Calculated properties

We ran r²SCAN+U on the calcium cerium tungsten oxide Ca<sub>2</sub>CeWO<sub>6</sub> (No. 148) and found that its site moments (Ce) is 0.95 μB and its site moments (W) is 0.44 μB. When trigonal F6 Li2 U1 (P-31m, #162) is calculated with r²SCAN+U, the site moments (U) is 1.68 μB. We ran r²SCAN on intermetallic TiCo<sub>4</sub>In (No. 216) and found that its site moments (Ti) is -0.69 μB and its site moments (Co) is 1.86 μB. When MnCr3Se8 (R-3m) is calculated with r²SCAN+rVV10, the site moments (Mn) is 3.23 μB and the site moments (Cr) is 2.69 μB. We ran r²SCAN+U on the potassium barium plutonium fluoride K<sub>2</sub>BaPuF<sub>8</sub> (No. 119) and found that its site moments (Pu) is 3.60 μB. When the francium plutonium fluoride FrPuF<sub>6</sub> (No. 148) is calculated with r²SCAN, the site moments (Pu) is 2.65 μB. When La3Ni2O7 (Cmcm) is measured, the ordered moment is 0.66 μB (powder, for Ni, 4 K, muon spin rotation). We ran r²SCAN+U on La3Ni2O7 (Cmcm) and found that its site moments (Ni) is 1.43 μB. We ran r²SCAN+U on the thallium silver plutonium chloride TlAgPuCl<sub>5</sub> (No. 15) and found that its site moments (Pu) is 4.71 μB.